compound	space group	system	method	remark	result	experiment
tetragonal Au2 Nb1 Pd6	P4_2/mnm, no. 136	-	r²SCAN	-	⟨q_Bader⟩(Nb) 1.63 e; ⟨q_Bader⟩(Pd) -0.15 e; ⟨q_Bader⟩(Au) -0.37 e	-
orthorhombic indium(III) telluride	Imm2, no. 44	-	revPBE	-	V/N 40.9 Å³ per atom	In2Te3 (F-43m): volume 35.18 Å³/atom (diffraction)
cubic La3 Mg1 O1	Pm-3m, no. 221	-2% uniaxial strain along [001]	r²SCAN	-	density of states N(E) averaged over approximately EF ± 0.2 eV 0.720 states/eV per atom; E_strain 3.100 meV atom⁻¹; uniaxial normal stress (compression negative) -1.816 GPa	-
orthorhombic Al5 Mg1	Amm2, no. 38	-	r²SCAN	-	Re εr at 633 nm wavelength -55; imaginary relative permittivity (2nk) at 633 nm 19	-
orthorhombic Pd1 Sc1 Y1	Pnma, no. 62	-	r²SCAN	-	hyperbolic bandwidth 0.00 eV; avg. Im ε_inter for λ from 800 to 2500 nm 28	-
Na4CdUO6	C2/m	-	r²SCAN	-	formation enthalpy -2.30 eV per atom	-
Mg3Zn3S4Se2	P4mm	-	GW (G0W0 from HSE06)	-	theoretical Eg 1.72 eV	-
tetragonal Cd1 Hg2 Mg1 Se4	I-42m, no. 121	at 300 K	r²SCAN+rVV10	-	κL 0.57 W/m-K; lattice thermal conductivity without isotope scattering 0.58 W/m-K; lattice thermal conductivity including grain-boundary scattering (100 nm grains) 0.51 W/m-K; lattice thermal diffusivity 0.41 mm²/s; isochoric heat capacity Cv 1.41 MJ/(m³ K); anharmonic phonon linewidth as a percentage of phonon frequency (weighted by heat capacity) 7.1	-
orthorhombic Mo1 Re1 S2 Te2	Imm2, no. 44	+1.6% biaxial strain in the (001) plane, other dimensions held	r²SCAN	-	nearest-neighbor distance averaged over all atoms 2.503 angstrom; d_min(Te–first shell) 2.810 angstrom; longest Te bond length in the first coordination shell 2.933 angstrom	-
LaPtCu	P63/mmc	-	r²SCAN	-	formation enthalpy -0.81 eV per atom	-
hexagonal H8 Mn1 Rb3	P6_3mc, no. 186	-	r²SCAN	-	energy above the convex hull 35 meV atom⁻¹; cohesive energy 2.18 eV per atom; density 2.81 g/cm3	-
Cr2Rh9Zn	P4/mmm	-	r²SCAN	-	shortest Cr–Rh distance 2.63 angstrom; minimum Rh–Rh interatomic distance 2.66 angstrom; shortest Rh–Zn distance 2.67 angstrom	-
non-crystalline Al0.46Si0.45Ti0.09O1.77	-	-	HSE	a learned potential made the glass	theoretical gap with tail states 4.422 eV	-
rhombohedral Cd1 Pt2 Rb2	R-3m, no. 166	-	r²SCAN+rVV10	-	interband ε2 at 0.5 eV 14; interband ε2 at 0.75 eV 5.3; interband ε2 at 1 eV 4.9; interband ε2 at 1.25 eV 6.8; interband ε2 at 1.5 eV 7.0; interband ε2 at 2 eV 4.2	-
orthorhombic Ag1 Ba1 Sr1	Pbca, no. 61	-	r²SCAN	-	theoretical Eg 0.00 eV	-
monoclinic In3 La1 S6	P2_1/m, no. 11	at 300 K	r²SCAN	-	a-axis lattice thermal conductivity of a single 100 nm grain 0.92 W/m-K; grain-interior phonon thermal conductivity parallel to b at 100 nm grain size 1.5 W/m-K; c-axis lattice thermal conductivity of a single 100 nm grain 0.67 W/m-K	-
D022 TaAl3	I4/mmm	-	BLYP	-	density of states N(E) averaged over approximately EF ± 0.4 eV 0.179 states/eV per atom	-
monoclinic Ca3 Li4 N6 Si2	C2/m, no. 12	free holes	r²SCAN+SOC	-	Seebeck coefficient S at T = 900 K and doping concentration 1e+18 cm⁻³ 718 μV K⁻¹; Seebeck coefficient S at T = 900 K and doping concentration 1e+19 cm⁻³ 520 μV K⁻¹; Seebeck coefficient S at T = 900 K and doping concentration 1e+20 cm⁻³ 323 μV K⁻¹; Seebeck coefficient S at T = 900 K and doping concentration 1e+21 cm⁻³ 135 μV K⁻¹	-
monoclinic Li5 O5 Ta1	C2/m, no. 12	-	r²SCAN	-	highest longitudinal-optic (LO) polar mode frequency 828 cm-1	-
trigonal Cd1 F6 Rb1 Sb1	P3, no. 143	-	r²SCAN	-	effective mass of holes in the a–b plane 11 m_e; hole effective mass along the c axis 5.0 m_e	-
monoclinic Na3 Pu1 Te6 Y2	C2/m, no. 12	-	r²SCAN+rVV10	-	energy above the convex hull 0.0 meV atom⁻¹; cohesive energy 4.07 eV per atom; density 5.51 g/cm3; formation enthalpy with spin-orbit coupling -1.492 eV per atom	-
orthorhombic Cl4 Li1 Mn1 Na1	Imma, no. 74	-	r²SCAN+U	-	electric field gradient Vzz at Na 0.34 ×10²¹ V/m²; EFG asymmetry parameter η at the Na site 0.49; unsigned quadrupole coupling constant (QCC) of Na 0.855 MHz; highest zero-field quadrupole resonance frequency of the Na nuclei 0.445 MHz; electric field gradient Vzz at Li 0.028 ×10²¹ V/m²; EFG asymmetry parameter η at the Li site 0.18	-
monoclinic Cu2 Li2 S4 U1	C2/m, no. 12	-	r²SCAN	-	formation enthalpy -1.19 eV per atom	-
Sc4AuCuAgCd	R3m	1 + 1 superlattice	r²SCAN+D3(BJ)	-	density of states N(E) averaged over approximately EF ± 0.4 eV 0.742 states/eV per atom	-